Calculated properties

At the a learned potential, quasi-harmonic to first order, at constant pressure, on a structure that the potential relaxed and DFT didn't level, N$_{15}$O$_{3}$W$_{10}$ (space group Cm) shows a MLIP-predicted specific heat at constant pressure at 300 K of 448 J/(mol K).

According to a learned potential, quasi-harmonic to first order, at constant pressure, without any electrons' part, on a structure that the potential relaxed and DFT didn't, Mn$_{5}$N$_{5}$Ni (space group P4/mmm) has a MLIP-predicted specific heat at constant pressure at 300 K of 228 J/(mol K).

At the a learned potential, quasi-harmonic to first order, at constant pressure, without any electrons' part, on a structure that the potential relaxed and DFT didn't level, GeRu$_{2}$V$_{2}$ (space group R$\bar{3}$m) shows a MLIP-predicted specific heat at constant pressure at 300 K of 115.5 J/(mol K).

According to a learned potential, quasi-harmonic to first order, at constant pressure, without any electrons' part, on a structure that the potential relaxed and DFT didn't, Be$_{3}$O$_{5}$Si (space group P2$_{1}$) has a MLIP-predicted specific heat at constant pressure at 300 K of 120.6 J/(mol K).

According to a learned potential, quasi-harmonic to first order, at constant pressure, on a structure that the potential relaxed and DFT didn't, Be$_{2}$GeO$_{4}$ (space group R$\bar{3}$) has a MLIP-predicted specific heat at constant pressure at 300 K of 102.2 J/(mol K).

At the a learned potential, quasi-harmonic to first order, at constant pressure, without any electrons' part, on a structure that the potential relaxed and DFT didn't level, Ni$_{7}$V$_{3}$ (space group C2/m) shows a MLIP-predicted specific heat at constant pressure at 300 K of 233 J/(mol K).

At the a learned potential, quasi-harmonic to first order, at constant pressure, without any electrons' part, on a structure that the potential relaxed and DFT didn't level, diniobium carbide (Nb$_{2}$C) (space group P$\bar{3}$m1) shows a MLIP-predicted specific heat at constant pressure at 300 K of 58.8 J/(mol K). As measured, Nb2C (phase not stated) has a heat capacity of 14.48 cal/(mol K) (298 K).

At the a learned potential, quasi-harmonic to first order, at constant pressure, without any electrons' part, on a structure that the potential relaxed and DFT didn't level, Cu6Mn13Ga5Te24 (space group C222) shows a MLIP-predicted specific heat at constant pressure at 300 K of 1157 J/(mol K).

According to a learned potential, quasi-harmonic to first order, at constant pressure, on a structure that the potential relaxed and DFT didn't, rock-salt nickel oxide (NiO) has a MLIP-predicted specific heat at constant pressure at 300 K of 41.0 J/(mol K). In experiments on it, the heat capacity is 10.6 cal/(mol K) (298 K).

According to a learned potential, quasi-harmonic to first order, at constant pressure, without any electrons' part, on a structure that the potential relaxed and DFT didn't, GaLi$_{2}$Rh (space group F$\bar{4}$3m) has a MLIP-predicted specific heat at constant pressure at 300 K of 88.0 J/(mol K).

According to a learned potential, quasi-harmonic to first order, at constant pressure, on a structure that the potential relaxed and DFT didn't, Ni7Cd6 (space group R-3m) has a MLIP-predicted specific heat at constant pressure at 300 K of 320 J/(mol K).

At the a learned potential, quasi-harmonic to first order, at constant pressure, on a structure that the potential relaxed and DFT didn't level, YBi3Cr4O12 (space group Pm) shows a MLIP-predicted specific heat at constant pressure at 300 K of 400 J/(mol K).

At the a learned potential, quasi-harmonic to first order, at constant pressure, without any electrons' part, on a structure that the potential relaxed and DFT didn't level, AlPSZn (space group R3m) shows a MLIP-predicted specific heat at constant pressure at 300 K of 85.6 J/(mol K).

At the a learned potential, quasi-harmonic to first order, at constant pressure, without any electrons' part, on a structure that the potential relaxed and DFT didn't level, ordered YTe$_{0.5}$S$_{0.5}$ (space group R3m) shows a MLIP-predicted specific heat at constant pressure at 300 K of 47.2 J/(mol K).

According to a learned potential, quasi-harmonic to first order, at constant pressure, on a structure that the potential relaxed and DFT didn't, B$_{3}$CuTi$_{2}$ (space group Cmcm) has a MLIP-predicted specific heat at constant pressure at 300 K of 102.6 J/(mol K).

At the a learned potential, quasi-harmonic to first order, at constant pressure, without any electrons' part, on a structure that the potential relaxed and DFT didn't level, Al$_{3}$Hf$_{2}$TaTi (space group P6mm) shows a MLIP-predicted specific heat at constant pressure at 300 K of 161.0 J/(mol K).

At the a learned potential, quasi-harmonic to first order, at constant pressure, without any electrons' part, on a structure that the potential relaxed and DFT didn't level, magnesium thioaluminate (MgAl$_{2}$S$_{4}$) (space group Cmcm) shows a MLIP-predicted specific heat at constant pressure at 300 K of 147.7 J/(mol K).

At the a learned potential, quasi-harmonic to first order, at constant pressure, without any electrons' part, on a structure that the potential relaxed and DFT didn't level, MgSnO3 (space group R3c) shows a MLIP-predicted specific heat at constant pressure at 300 K of 92.5 J/(mol K).

At the a learned potential, quasi-harmonic to first order, at constant pressure, without any electrons' part, on a structure that the potential relaxed and DFT didn't level, Ni2HfSb (space group P63/mmc) shows a MLIP-predicted specific heat at constant pressure at 300 K of 96.8 J/(mol K).

According to a learned potential, quasi-harmonic to first order, at constant pressure, on a structure that the potential relaxed and DFT didn't, As$_{7}$Mg$_{6}$Ni$_{16}$ (space group Fm$\bar{3}$m) has a MLIP-predicted specific heat at constant pressure at 300 K of 693 J/(mol K).

According to a learned potential, quasi-harmonic to first order, at constant pressure, without any electrons' part, on a structure that the potential relaxed and DFT didn't, AsMnO$_{6}$Y (space group P312) has a MLIP-predicted specific heat at constant pressure at 300 K of 157.5 J/(mol K).

At the a learned potential, quasi-harmonic to first order, at constant pressure, without any electrons' part, on a structure that the potential relaxed and DFT didn't level, Y3HfN4 (space group C2/m) shows a MLIP-predicted specific heat at constant pressure at 300 K of 162.4 J/(mol K).

At the a learned potential, quasi-harmonic to first order, at constant pressure, without any electrons' part, on a structure that the potential relaxed and DFT didn't level, Cu$_{4}$MgSn (space group F$\bar{4}$3m) shows a MLIP-predicted specific heat at constant pressure at 300 K of 146.4 J/(mol K).

At the a learned potential, quasi-harmonic to first order, at constant pressure, without any electrons' part, on a structure that the potential relaxed and DFT didn't level, ordered MgBe$_{4}$Se$_{3.5}$S$_{1.5}$ (space group P$\bar{4}$m2) shows a MLIP-predicted specific heat at constant pressure at 300 K of 200 J/(mol K).

According to a learned potential, quasi-harmonic to first order, at constant pressure, without any electrons' part, on a structure that the potential relaxed and DFT didn't, AgCsSe (space group Cmcm) has a MLIP-predicted specific heat at constant pressure at 300 K of 75.0 J/(mol K).

According to a learned potential, quasi-harmonic to first order, at constant pressure, on a structure that the potential relaxed and DFT didn't, Cu3Au-type Ir$_{3}$Zr has a MLIP-predicted specific heat at constant pressure at 300 K of 96.4 J/(mol K).

At the a learned potential, quasi-harmonic to first order, at constant pressure, without any electrons' part, on a structure that the potential relaxed and DFT didn't level, C12A7 electride (Ca$_{6}$Al$_{7}$O$_{16}$) (space group I$\bar{4}$3d) shows a MLIP-predicted specific heat at constant pressure at 300 K of 522 J/(mol K).

According to a learned potential, quasi-harmonic to first order, at constant pressure, without any electrons' part, on a structure that the potential relaxed and DFT didn't, BMoO3 (space group R-3c, rhombohedral) has a MLIP-predicted specific heat at constant pressure at 300 K of 76.5 J/(mol K).

According to a learned potential, quasi-harmonic to first order, at constant pressure, without any electrons' part, on a structure that the potential relaxed and DFT didn't, corundum-type titanium(III) oxide (Ti2O3) (space group R$\bar{3}$c) has a MLIP-predicted specific heat at constant pressure at 300 K of 93.5 J/(mol K). Measurements on it find a heat capacity of 97.4 J/(mol K) (298.15 K, evaluated compilation).

According to a learned potential, quasi-harmonic to first order, at constant pressure, without any electrons' part, on a structure that the potential relaxed and DFT didn't, CoReY (space group Imma) has a MLIP-predicted specific heat at constant pressure at 300 K of 72.3 J/(mol K).